baddeleyite-type NbON (P21/c); r²SCAN; average Bader volume of Nb 9.2 Å^3; average Bader volume of O 11.6 Å^3; average Bader volume of N 11.4 Å^3
Ho2O2(CN2) (P-3m1); r²SCAN; average on-site IFC (Ho) 258 N/m; average on-site IFC (C) 873 N/m; average on-site IFC (O) 210 N/m; average on-site IFC (N) 492 N/m
C$_8$H$_8$Cl$_2$CuN$_4$O$_8$ (C2/c); r²SCAN+rVV10; number of electrons in occupied 2p states per N atom 3.4; N 2p-band center vs. VBM (occupied states) -5.16 eV; number of electrons in occupied 1s states per H atom 0.6; H 1s-band center vs. VBM (occupied states) -6.19 eV; number of electrons in occupied 3p states per Cl atom 1.4; Cl 3p-band center vs. VBM (occupied states) -7.80 eV
Fr$_6$H$_2$BrCl$_3$ (Cm), +3% biaxial strain in the (100) plane; HSE06; calculated E$_g$ 3.53 eV
L12 TiPd$_3$ (Pm$\bar{3}$m); r²SCAN; atomic volume 14.7 Å³/atom [measured: volume 13.94 Å³/atom (diffraction)]
PbSb2O6-type CaSb$_2$O$_6$ (P$\bar{3}$1m), gap: G0W0, wavelength: 589, thickness: 500; an independent-particle absorption spectrum (r²SCAN, shifted to G0W0's gap); calculated energy of the absorption threshold above the fundamental gap 0.36 eV; refractive index at 589 nm 1.78; optical anisotropy Δn (589 nm) 0.061
La$_2$MnAuC (P4/mmm); r²SCAN; Im ε$_{inter}$ at ħω = 0.5 eV 44; Im ε$_{inter}$ at ħω = 0.75 eV 29; Im ε$_{inter}$ at ħω = 1 eV 32; Im ε$_{inter}$ at ħω = 1.25 eV 22; Im ε$_{inter}$ at ħω = 1.5 eV 19; Im ε$_{inter}$ at ħω = 2 eV 14
Mo$_9$Zn$_7$Al$_{20}$ (100) (C2/m); r²SCAN; vacuum work function 4.50 eV
NiSi$_2$ (Fm$\bar{3}$m); r²SCAN; average linear thermal expansion coefficient at 1000 K 11.5 10⁻⁶/K; average linear thermal expansion coefficient at 1300 K 11.6 10⁻⁶/K
CsSmTiS$_4$ (P2$_1$/m); r²SCAN+rVV10; shortest Ti–S bond length 2.21 Å; shortest Sm–S bond length 2.84 Å; shortest Cs–S bond length 3.40 Å
CuAl$_2$(SeO$_3$)$_4$ (P2$_1$/c); r²SCAN+rVV10 shifted to the HSE06 gap; direct absorption onset at α = 1 μm⁻¹ 4.20 eV; calculated onset–gap separation (E$_{onset}$ − E$_{gap}$) 0.18 eV; direct absorption onset at α = 10 μm⁻¹ 5.57 eV; direct contribution to the absorption coefficient at 589 nm 0.00 per μm; ideal solar cell efficiency η (thickness L = 0.5 μm, direct absorption) 0.0 %
Ti2NbBi (P4/mmm); r²SCAN; Im ε$_{inter}$ at ħω = 0.5 eV 46; Im ε$_{inter}$ at ħω = 0.75 eV 43; Im ε$_{inter}$ at ħω = 1 eV 37; Im ε$_{inter}$ at ħω = 1.25 eV 35; Im ε$_{inter}$ at ħω = 1.5 eV 36; Im ε$_{inter}$ at ħω = 2 eV 26
Sr$_2$GaGe (P2$_1$/m); r²SCAN; real part of the dielectric function at 633 nm 9.4; imaginary permittivity ε″ at 633 nm 16
L12 TiCo$_3$, +1.5% biaxial strain in the (110) plane; WC; magnetic moment 0.67 μB/atom
Ni$_x$Mg$_{1-x}$PdF$_6$ (x = 0.75) (R$\bar{3}$), randomly mixed alloy; HSE06; calculated E$_g$ 3.37 eV
LiSn$_2$S$_4$ (Fd$\bar{3}$m); r²SCAN+rVV10; shear modulus G 16 GPa; modulus of elasticity in tension 44 GPa
Rb$_3$LaBi$_2$S$_6$ (C2/m); r²SCAN+rVV10; La-site V$_{zz}$ 6.50 ×10²¹ V/m²; asymmetry parameter η of the La EFG tensor 0.02; modulus of the lanthanum nuclear quadrupole coupling e²Qq/h 32.4 MHz; highest ν$_{NQR}$(La) 6.94 MHz; Bi-site V$_{zz}$ -1.04 ×10²¹ V/m²; asymmetry parameter η of the Bi EFG tensor 0.08
Mg$_3$Sb$_2$ (P2$_1$3), temperature: 300, bands: hse06, carriers: electrons, doping: 19; r²SCAN's bands fitted to HSE06's (with spin-orbit coupling); input bandgap (HSE06+SOC) 1.76 eV
Au$_2$InSnBiSb (P$\bar{4}$m2); optB88-vdW (remark: doubtful: it includes the strain energy of another functional's geometry); alloy formation enthalpy from the P$\bar{4}$m2 parent compounds Au$_2$InSn$_2$Sb and Au$_2$InBi$_2$Sb -1.324 meV per atom
Pt$_5$Au (P4/mmm), at 5 GPa; PET-OMAD-S (machine-learned potential); atomic volume 15.0 Å³/atom
Co$_6$Sn$_2$B (Fm$\bar{3}$m); r²SCAN; largest atomic magnetic moment 1.03 Bohr magnetons; magnetic polarization J 0.00 T; magnitude of the spin polarization at the Fermi level 0.00 %; energy of the lowest non-ferromagnetic order relative to the ferromagnetic state -12 meV per magnetic atom
La2CuAlS5 (Cmc21); r²SCAN+SOC; Seebeck coefficient at zero doping and T = 900 K -280 uV/K
MgZn2-type TbTc$_2$; r²SCAN; ρ × λ (worst axis) 14.2 ×10⁻¹⁶ Ω m²
Hg4SSe3 (C2/m); LDA; calculated E$_g$ 0.00 eV